Computed values

Mo3Ta (Fm-3m) | PET-OMat-S (machine-learned potential) | volume per atom: 16.3 Å^3/atom
RhSi/Si(111), with Er segregation | r²SCAN with HSE06 band edges (remark: this method failed its lab check; 4f levels left out) | ΦBn: 0.34 eV | ΦBp: 0.78 eV
Ca4NiO6 (R-3c), interstitial Ni | r²SCAN with HSE06 band edges (remark: further charges may be stable) | N_unpaired (q = +3): 1 | N_unpaired (q = +2): 0.00 | N_unpaired (q = +1): 1 | N_unpaired (q = 0): 2
LaCrO3 (Pnma), at 300 K | r²SCAN+U | phonon thermal conductivity (κph): 6.1 W/(m·K) | lattice contribution to thermal conductivity in the isotopically pure limit: 6.2 W/(m·K) | phonon thermal conductivity κph in grains of size 100 nm: 3.9 W/(m·K) | thermal diffusivity of the lattice: 2.2 mm²/s | CV/V: 2.76 MJ/(m³ K) | Cv-weighted anharmonic phonon linewidth as % of frequency: 1.9; vs experimental value: thermal conductivity = 0.04 W/(cm K) (perovskite)
SrHfO3 (strontium hafnate) (Cmcm) | HSE06 | volume per atom: 20.9 Å^3/atom
Ga2S3 (gallium(III) sulfide) (I41md) | r²SCAN+rVV10 | volume per atom: 23.9 Å^3/atom; vs experimental value: Ga2S3 (Cc): volume = 21.34 Å³/atom (294 K, diffraction)
Sr2Sc2O5 (P4/mmm), -3% uniaxial strain along [100] | SCAN+rVV10 | calculated minimum direct band gap: 2.441 eV
HoB12 (holmium dodecaboride) (Fm-3m) | r2SCAN | E_f: -0.28 eV/atom
Mg2LaSi2 (P4/mmm) | r2SCAN | E_f: -0.53 eV/atom
CoCeKF6 (P-31c) | r²SCAN+U | main component Vzz of the EFG tensor at K: 0.079 ×10²¹ V/m² | K quadrupolar asymmetry parameter ηQ: 0.00 | magnitude of e²qQ/h at the K site: 0.116 MHz | highest K NQR frequency: 0.058 MHz | main component Vzz of the EFG tensor at Co: 9.50 ×10²¹ V/m² | Co quadrupolar asymmetry parameter ηQ: 0.00
MgIrSn2 (Cmcm), -1.5% uniaxial strain along [001] | r2SCAN | density of states within about 0.2 eV of the Fermi energy: 0.269 states/eV per atom | strain energy: 1.796 meV per atom | stress along the uniaxial loading direction (positive for tension): -1.920 GPa
Cs2PuCl6 (dicesium hexachloroplutonate) (P-3m1) | HSE06+SOC | calculated band-gap energy: 2.96 eV
C21H14BrClN2 (P-1) | r²SCAN+rVV10 | splitting of the top two valence bands: 0.00 eV
CuAu-I AlGaAs2 | r2SCAN | bandgap temperature coefficient dE_g/dT at room temperature: -0.36 meV/K | zero-point renormalisation (ZPR) of Eg: -66 meV | vibrational correction to the energy gap at room temperature including zero-point motion: -137 meV | change in band gap from 0 to 300 K: -71 meV | average electronic dielectric constant: 9.70
Ca2Pt4ZnAl3 (P-4m2) | r2SCAN | CIE L*: 85 | CIE 1976 a* coordinate: -1 | CIELAB b*: 7 | chroma C*: 8
CdMg5S6 (C2/m), (131)-oriented surface, outermost layer CdMg5S6, subsurface CdMg5S6, from the bulk band edges | HSE06 | valence band maximum below the vacuum level: 5.69 eV
C2H10ClFeN6O3S2 (P-1) | r²SCAN+rVV10 | energy above the convex hull: 240 meV per atom | cohesive energy Ec: 3.95 eV/atom | mass density: 1.85 g/cm3
LiSr2ReN4 (P21/m), (001) surface, ending in Sr over N, from the bulk band edges | r2SCAN | valence band maximum below the vacuum level: 3.17 eV
C4H6As10 (P21/c) | HISS | calculated minimum direct band gap: 0.816 eV
ZnNiU (P-62m) | r2SCAN | Fermi-level density of states g(EF) in the presence of SOC: 0.76 per eV per atom
PdMnZr2 (P4/mmm) | r2SCAN | TC: 1110 K | mean-field ordering temperature: 1550 K | TCW: 1550 K
SnAuMgLi (F-43m), electrons in the conduction band | r²SCAN + SOC (remark: The undoped crystal's own electrons and holes change the coefficient by 10 μV/K or more up to 10²¹ per cm³ at 300 K, up to 10²¹ at 600 K and up to 10²¹ at 900 K, and the second set's often at heavier doping and lower temperature too. Those values hang on the overlap, and on giving electrons and holes the same relaxation time. r2SCAN can close a real gap. HSE06 gives these bands no gap) | Seebeck coefficient at 900 K and a carrier concentration of 1e+18 cm⁻³: -2 uV/K | Seebeck coefficient at 900 K and a carrier concentration of 1e+19 cm⁻³: -3 uV/K | Seebeck coefficient at 900 K and a carrier concentration of 1e+20 cm⁻³: -3 uV/K | Seebeck coefficient at 900 K and a carrier concentration of 1e+21 cm⁻³: -12 uV/K
Rh2CaBaSi2 (P4mm) | r²SCAN+rVV10 | position of the reflectivity dip: 430 nm | reflectivity at the dip: 33 %
BaMn2O9P2 (C2), Ba vacancy diffusion, ion charge: 2, path: the easiest | HSE06 on a learned potential's paths | migration energy: 1.85 eV
AlAg2BS4 (I-4) | r2SCAN (remark: signs depend on the cell's orientation) | ionic contribution to the electro-optic coefficient r41: -0.91 pm/V | ionic contribution to the electro-optic coefficient r63: -0.69 pm/V | ionic contribution to the electro-optic coefficient r51: 0.07 pm/V | ionic contribution to the electro-optic coefficient r13: 0.04 pm/V
TiLiCsO3 (Cmcm) | r2SCAN | nearest-neighbour Ti–O distance: 1.74 Å | nearest-neighbour Li–O distance: 2.01 Å | nearest-neighbour Cs–O distance: 2.93 Å
TiGeTe6 (C2/m), I(Te), Wyckoff position 4i (0.35, 0, 0.98) | r²SCAN+rVV10 with HSE06 band edges | ε(+/0) − Ev: 0.56 eV | Ec − ε(+/0): 0.00 eV | ε(0/-) − Ev: 0.56 eV | Ec − ε(0/-): 0.00 eV
ZnZr2La (P4mm) | r2SCAN | unscreened intraband plasma energy: 3.64 eV | minimum unscreened plasma energy over polarizations: 2.95 eV | first (lowest) plasmon energy: 12.75 eV | −ε1/ε2 at 633 nm: 0.45 | fraction of incident sunlight absorbed by an opaque specimen: 35 % | visible light transmittance of a 10 nm film: 23 %
Sr2BaGe (Cmcm) | r2SCAN | Ge quadrupolar asymmetry parameter ηQ: 0.54
Sn3HfO8 (P-4m2), under uniaxial strain of -0.5% in the [001] direction | r2SCAN | lattice parameter along the a axis: 3.985 Å | unit-cell parameter c: 10.36 Å | mass density: 6.685 g/cm3 | nearest-neighbor distance averaged over all atoms: 2.053 Å | minimum first-shell distance around Hf: 2.064 Å | longest Hf bond length in the first coordination shell: 2.132 Å
Fe2Au5Si (Pbam) | r²SCAN+rVV10 (remark: not the ground state) | E_f: 0.16 eV/atom
SnY3Te2 (Immm) | r²SCAN+rVV10 (remark: metallic, and in good metals electrons carry most of the heat) | B/G: 1.65 | longitudinal acoustic velocity: 4.35 km/s | transverse acoustic velocity: 2.51 km/s | mean sound velocity vm: 2.79 km/s | θD: 269 K | κ_min: 0.55 W/(m·K)